EuMg2Sb2 (trigonal CaAl2Si2-type, P-3m1, 5 atoms per cell, single crystal, 6.6 K, single-crystal neutron diffraction) | measured | unit-cell volume 143.8 Å³, or 28.75 Å³ per atom
RbGd2CuS4 (Cmcm, Z = 4, 153 K, diffraction) | measured | unit-cell volume 758.1 Å³, or 23.69 Å³ per atom
MgV2O4 (spinel, Fd-3m, Z = 8) | measured | unit-cell volume 595.5 Å³, or 10.63 Å³ per atom
CaPt2 (MgCu2 type, Fd-3m, 24 atoms per cell) | measured | unit-cell volume 441.4 Å³, or 18.39 Å³ per atom